Simulation summary

Ir5 Sc3 Si2 in No. 127 by DFT-r2SCAN -> E above hull 19 meV per atom, atomization energy per atom 6.75 eV per atom, total DOS at the Fermi energy 0.24 per eV per atom, Sommerfeld parameter γ from the bare DOS at E$_F$ 5.7 mJ/(mol K²), density 12.2 g/cm^3, formation enthalpy with spin-orbit coupling -1.027 eV per atom
C1 Fe1 O3 in No. 15 by r2SCAN+U -> vib. entropy (50 K) 3.5 J/(mol K), vib. entropy (100 K) 18.0 J/(mol K), vib. entropy (200 K) 51.5 J/(mol K), vib. entropy (298 K) 79.5 J/(mol K), vib. entropy (600 K) 143.5 J/(mol K), vib. entropy (1000 K) 199.5 J/(mol K); vs expt.: C1 Fe1 O3 (siderite, R-3c): standard entropy = 93 J/(mol K) (298 K)
ordered Ta$_{0.5}$Nb$_{0.5}$W$_3$ in No. 123 by PBEsol+DMFT -> Sommerfeld parameter γ 3.740 mJ/(mol K²)
Ge1 Lu1 Ru1 in No. 62 by ab initio molecular dynamics (r2SCAN, at a learned potential's melting point) -> ΔH$_{fus}$ (AIMD) 107.7 kJ/mol, ΔV$_{fus}$/V$_{solid}$ 7.9 %, volume of the solid at the calculated melting point from ab initio molecular dynamics 19.13 A^3/atom, mass density of the liquid phase from first-principles molecular dynamics at the computed melting point 9.35 g/cm^3, average atomic diffusion coefficient in the melt at the calculated melting point (AIMD) 1.7 10⁻⁵ cm²/s, N(E$_F$) of the liquid at the calculated T$_m$ (AIMD) 0.69 per eV and atom
Al2 C1 Rh1 Ta3 in No. 227 by DFT-r2SCAN -> E above hull 0.0 meV per atom, atomization energy per atom 7.08 eV per atom, total DOS at the Fermi energy 0.31 per eV per atom, Sommerfeld parameter γ from the bare DOS at E$_F$ 5.18 mJ/(mol K²), density 11.85 g/cm^3, formation enthalpy with spin-orbit coupling -0.787 eV per atom
ordered Mg$_{0.5}$Hg$_{0.5}$O in No. 15 by DFT-r2SCAN -> vib. entropy (50 K) 5.0 J/(mol K), vib. entropy (100 K) 14.0 J/(mol K), vib. entropy (200 K) 31.8 J/(mol K), vib. entropy (298 K) 46.6 J/(mol K), vib. entropy (600 K) 77.6 J/(mol K), vib. entropy (1000 K) 102.2 J/(mol K)
hexagonal Ni$_3$In, under uniaxial strain of -2.4% in the [1$\bar{1}$00] direction by PBEsol+DMFT -> Sommerfeld parameter γ 25.336 mJ/(mol K²); vs expt.: Ni3In (P63/mmc): Sommerfeld coefficient = 51.6 mJ/(mol K²) (with the phonons' share taken from Ni₃Sn, at a low temperature, from the heat capacity, on a sintered polycrystal)
F2 Ni1 O6 S2 in No. 147 by r2SCAN+U+rVV10 -> heat capacity C$_v$ at 50 K 35 J/(mol K), heat capacity C$_v$ at 100 K 82 J/(mol K), heat capacity C$_v$ at 200 K 141 J/(mol K), heat capacity C$_v$ at 298 K 177 J/(mol K), heat capacity C$_v$ at 600 K 233 J/(mol K), heat capacity C$_v$ at 1000 K 257 J/(mol K)
HfTi2Ni4Sb4 in I-42m by DFT-r2SCAN -> vib. entropy (50 K) 25 J/(mol K), vib. entropy (100 K) 100 J/(mol K), vib. entropy (200 K) 240 J/(mol K), vib. entropy (298 K) 338 J/(mol K), vib. entropy (600 K) 522 J/(mol K), vib. entropy (1000 K) 661 J/(mol K)
Mn1 Ni3 P4 Y2 in No. 115 by DFT-r2SCAN -> E above hull 87 meV per atom, atomization energy per atom 4.92 eV per atom, total DOS at the Fermi energy 0.32 per eV per atom, Sommerfeld parameter γ from the bare DOS at E$_F$ 7.6 mJ/(mol K²), density 6.03 g/cm^3
ordered Zr$_{0.5}$Ti$_{0.5}$N in No. 141 by DFT-r2SCAN -> E above hull 76 meV per atom, atomization energy per atom 6.86 eV per atom, total DOS at the Fermi energy 0.41 per eV per atom, Sommerfeld parameter γ from the bare DOS at E$_F$ 1.92 mJ/(mol K²), density 6.38 g/cm^3
Mn2B in I4/mcm, at 8 GPa by PBEsol+DMFT -> Sommerfeld parameter γ 6.987 mJ/(mol K²); vs expt.: Mn2B (phase not stated) at ambient pressure: Sommerfeld coefficient = 13.761 mJ/(mol K²)
In1 Ni1 Pt2 in No. 139 by DFT-r2SCAN -> E above hull 45 meV per atom, atomization energy per atom 4.96 eV per atom, total DOS at the Fermi energy 0.54 per eV per atom, Sommerfeld parameter γ from the bare DOS at E$_F$ 5.04 mJ/(mol K²), density 15.34 g/cm^3, formation enthalpy with spin-orbit coupling -0.332 eV per atom
Al2 Co1 Si2 in No. 12 by DFT-r2SCAN -> E above hull 75 meV per atom, atomization energy per atom 4.46 eV per atom, total DOS at the Fermi energy 0.26 per eV per atom, Sommerfeld parameter γ from the bare DOS at E$_F$ 3.10 mJ/(mol K²), density 4.03 g/cm^3
Ti3InAl4N8 in P3m1 by PBEsol+DMFT -> Sommerfeld parameter γ 41.46 mJ/(mol K²)
Pd2 Se3 in No. 166 by PBEsol+DMFT -> Sommerfeld parameter γ 6.770 mJ/(mol K²)
As6 Cu1 Ni1 in No. 12 by DFT-r2SCAN -> E above hull 44 meV per atom, atomization energy per atom 3.29 eV per atom, total DOS at the Fermi energy 0.48 per eV per atom, Sommerfeld parameter γ from the bare DOS at E$_F$ 9.04 mJ/(mol K²), density 6.29 g/cm^3
Ti2WCu in P4/mmm by PET-OMAD-S (machine-learned potential) -> lowest q = 0 optical phonon frequency ν$_{opt}$ (minus sign if imaginary) 140.3 cm⁻¹, average linear thermal expansion coefficient at 300 K 9.476 10⁻⁶/K, mean Gruneisen parameter ⟨γ⟩ (300 K) 1.610, constant-pressure heat capacity at 300 K 94.80 J/(mol K), entropy at 298.15 K 128.36 J/(mol K)
Ir1 Mn1 Zn4 in No. 63 by DFT-r2SCAN -> E above hull 7 meV per atom, atomization energy per atom 2.95 eV per atom, total DOS at the Fermi energy 0.23 per eV per atom, Sommerfeld parameter γ from the bare DOS at E$_F$ 3.30 mJ/(mol K²), density 10.22 g/cm^3, formation enthalpy with spin-orbit coupling -0.235 eV per atom
La6Mg23Te in Fm-3m by DFT-r2SCAN -> E above hull 0.0 meV per atom, atomization energy per atom 2.42 eV per atom, total DOS at the Fermi energy 0.60 per eV per atom, Sommerfeld parameter γ from the bare DOS at E$_F$ 42.6 mJ/(mol K²), density 3.18 g/cm^3, formation enthalpy with spin-orbit coupling -0.250 eV per atom
Nb1 V3 in No. 123 by PBEsol+DMFT -> Sommerfeld parameter γ 22.840 mJ/(mol K²); vs expt.: Nb0.25V0.75 (alloy, Im-3m): Sommerfeld coefficient = 8.8 mJ/(mol K²)
ordered Rb$_{0.25}$Na$_{0.75}$O$_2$ in No. 139 by DFT-r2SCAN -> E above hull 27 meV per atom, atomization energy per atom 3.07 eV per atom, total DOS at the Fermi energy 0.36 per eV per atom, Sommerfeld parameter γ from the bare DOS at E$_F$ 2.52 mJ/(mol K²), density 2.65 g/cm^3
Y2Ru3Si5 in P4/mnc by DFT-r2SCAN -> E above hull 0.0 meV per atom, atomization energy per atom 5.94 eV per atom, total DOS at the Fermi energy 0.24 per eV per atom, Sommerfeld parameter γ from the bare DOS at E$_F$ 5.6 mJ/(mol K²), density 6.43 g/cm^3
HfTiInAl in P4mm by PBEsol+DMFT -> Sommerfeld parameter γ 10.408 mJ/(mol K²)
CaCd2La in Fm-3m by DFT-PBEsol -> lowest q = 0 optical phonon frequency ν$_{opt}$ (minus sign if imaginary) 72.73 cm⁻¹, average linear thermal expansion coefficient at 300 K 14.96 10⁻⁶/K, mean Gruneisen parameter ⟨γ⟩ (300 K) 1.375, constant-pressure heat capacity at 300 K 101.52 J/(mol K), entropy at 298.15 K 188.28 J/(mol K)
Hf4Mn7Ge6 in Im-3m by DFT-r2SCAN -> E above hull 96 meV per atom, atomization energy per atom 4.60 eV per atom, total DOS at the Fermi energy 0.50 per eV per atom, Sommerfeld parameter γ from the bare DOS at E$_F$ 20.1 mJ/(mol K²), density 9.67 g/cm^3, formation enthalpy with spin-orbit coupling -0.404 eV per atom
AgZn3Al3 in P63/m by DFT-r2SCAN -> E above hull 77 meV per atom, atomization energy per atom 2.53 eV per atom, total DOS at the Fermi energy 0.37 per eV per atom, Sommerfeld parameter γ from the bare DOS at E$_F$ 6.16 mJ/(mol K²), density 5.86 g/cm^3
Pa1 Pu1 Se4 in No. 123 by r2SCAN+rVV10 -> atomization energy per atom 5.23 eV per atom, total DOS at the Fermi energy 0.11 per eV per atom, Sommerfeld parameter γ from the bare DOS at E$_F$ 1.56 mJ/(mol K²), density 8.33 g/cm^3, formation enthalpy with spin-orbit coupling -1.659 eV per atom
MgPdAg in Cm by DFT-r2SCAN -> E above hull 60 meV per atom, atomization energy per atom 3.31 eV per atom, total DOS at the Fermi energy 0.23 per eV per atom, Sommerfeld parameter γ from the bare DOS at E$_F$ 1.62 mJ/(mol K²), density 8.11 g/cm^3
C5 Ti6 in No. 12, element: C by r2SCAN, harmonic -> ω$_{upper}$/ω$_{lower}$ of the lowest phonon gap (r2SCAN, 1 if none) 1.19, phonon zero-point energy computed with the r2SCAN functional 80.2 meV per atom, vibrational entropy S$_{vib}$ at 298 K (r2SCAN) 145 J/(mol K), C phonon band center from r2SCAN 587 cm⁻¹, average force constant of the C atoms from the r2SCAN meta-GGA 250 N/m, r2SCAN rms vibrational amplitude of C per Cartesian direction at 0 K 0.0505 Å
La8Al2Sn in Immm by DFT-r2SCAN -> E above hull 86 meV per atom, atomization energy per atom 4.11 eV per atom, total DOS at the Fermi energy 1.10 per eV per atom, Sommerfeld parameter γ from the bare DOS at E$_F$ 28.5 mJ/(mol K²), density 6.07 g/cm^3, formation enthalpy with spin-orbit coupling -0.303 eV per atom
Fe1 In2 Si1 in No. 194 by PBEsol+DMFT -> Sommerfeld parameter γ 24.852 mJ/(mol K²)